Computed values

CaPt2Ge2 [P4/nmm], (103) surface by r2SCAN -> work function φ 4.10 eV
V2CrIr5 [Pbam] by r2SCAN -> minimum vanadium–iridium bond distance d_min 2.63 Å, minimum chromium–iridium bond distance d_min 2.65 Å
Au13Pt2 [P-1], neutral Au vacancy defect (Vac_Au) (site 6 of 7), 30-atom cell, Au-rich growth conditions by HSE06 (remark: doubtful: it includes the strain energy of another functional's geometry) -> formation energy E_f 0.83 eV
La2Te5Yb2 [Pmc21] by r2SCAN+rVV10 -> calculated density 7.14 g/cm3, energy relative to competing phases 14 meV/atom, atomisation energy per atom 4.68 eV per atom, electronic density of states at the Fermi level N(E_F) 0.36 per eV per atom
Ge4Ti5 [Pnma], for T = 300 K by r2SCAN (remark: metallic, and in good metals electrons carry most of the heat; the lattice part leaves out scattering by electrons, so may be too high) -> electronic contribution to the thermal conductivity (WF law, PBEsol, 300 K) 6.9 W m⁻¹ K⁻¹, lattice thermal conductivity 5.3 W m⁻¹ K⁻¹, monoisotopic lattice thermal conductivity 5.5 W m⁻¹ K⁻¹, lattice contribution to the thermal conductivity with 100 nm grains 3.6 W m⁻¹ K⁻¹, thermal diffusivity due to phonons 2.2 mm²/s, constant-volume heat capacity 2.36 MJ/(m³ K), anharmonic phonon linewidth as a percentage of phonon frequency (weighted by heat capacity) 0.57
AuH3Na [P-1] by HSE06 -> theoretical minimum direct band gap 2.71 eV, theoretical fundamental gap including spin–orbit effects 2.42 eV, theoretical min. direct gap (incl. SOC) 2.55 eV
GeI3Rb [P212121] by r2SCAN+rVV10 -> m_e* along a 0.22 m₀, electron mass parallel to the b-axis 1.1 m₀, effective electron mass in the c direction 40 m₀
Hf6TeSe3 [Amm2], +1% biaxial strain in the (001) plane by r2SCAN+D3(BJ) -> average volume per atom 22.3 Å³ per atom
ReSSe [I-4m2], neutral S-on-Se antisite (S_Se), 24 atoms per supercell, pure elements as reference by PET-OMat-S (machine-learned potential) -> formation energy E_f 0.00 eV
Na3S8Sn4 [P2/m] by r2SCAN+rVV10 -> ΔE_f -0.77 eV per atom
Mn3SiTi2(11-20) surface [P63/mmc] by r2SCAN -> E_surf 2.10 J/m²
CeGe3Nb [P63/mmc] by r2SCAN -> DOS(E_F) 0.47 per eV per atom
Na4Ga3Si3O12Cl [P-43n], at 600 K by r2SCAN -> lattice thermal conductivity 2.0 W m⁻¹ K⁻¹, monoisotopic lattice thermal conductivity 2.0 W m⁻¹ K⁻¹, lattice contribution to the thermal conductivity with 100 nm grains 1.6 W m⁻¹ K⁻¹, thermal diffusivity due to phonons 0.84 mm²/s, constant-volume heat capacity 2.39 MJ/(m³ K), anharmonic phonon linewidth as a percentage of phonon frequency (weighted by heat capacity) 5.5
Ra3Si6O9N4 [P3] by r2SCAN shifted to the HSE06 gap -> static refractive index n(0) 1.76, ε_∞ 3.09, 589 nm refractive index 1.78, Δn (long-wavelength limit) 0.006, 589 nm birefringence 0.007, ν_d 61
BaYb2Si3O10 [P21/m] by r2SCAN -> Ba 5p PDOS per atom integrated over occupied states 5.9, centroid of the occupied Ba 5p PDOS (E_VBM = 0) -10.60 eV, Yb 5d PDOS per atom integrated over occupied states 1.2, centroid of the occupied Yb 5d PDOS (E_VBM = 0) -3.26 eV, Yb 4f PDOS per atom integrated over occupied states 13, centroid of the occupied Yb 4f PDOS (E_VBM = 0) -1.29 eV
HP-Bi2O3 by HSE06 -> lowest zone-center optical phonon frequency (negative if imaginary) -39.49 cm^-1
Fm-3m TbTe(100) on P3121 Te(10-10) by r2SCAN+rVV10 -> shortest distance across the interface 2.99 Å, dipole-induced potential shift at the interface -1.56 eV
In2Se3 [I41md] by r2SCAN and r2SCAN+rVV10 -> ε_∞ 5.26, ε_ion 2.91, RI 2.29, optical birefringence 0.068, reflectivity below the band gap 0.154, electronic contribution to the polarizability 23.3 Å³ per formula unit [measured: In2Se3 (phase not stated): electronic permittivity 9.53]
NbMoRu [P4/nmm] by SevenNet-l3i5 (machine-learned potential) -> lowest zone-center optical phonon frequency (negative if imaginary) 86.52 cm^-1
Si-III, under an applied pressure of 1.5 GPa by spline MEAM (force field) -> average volume per atom 17.1 Å³ per atom [measured: Si (Ia-3) at ambient pressure: volume 18.26 Å³/atom (diffraction)]
IrNaO6Sr3 [R-3c] by r2SCAN -> average volume per atom 14.1 Å³ per atom [measured: volume 14.08 Å³/atom (diffraction)]
AuBa4Sr3 [P4/mmm] by r2SCAN -> spin contribution to the total magnetic moment with SOC 0.73 μB per formula unit
In2Al4As3P3 [P3m1] by r2SCAN -> electron effective mass 0.35 m₀
anatase O2Ti, pair made of an Al atom occupying a Ti lattice site and a Nb atom occupying a Ti lattice site (Al_Ti–Nb_Ti) by HSE06 -> (0/+1) defect level above the top of the valence band 0.70 eV, (0/+1) defect level below the bottom of the conduction band 2.95 eV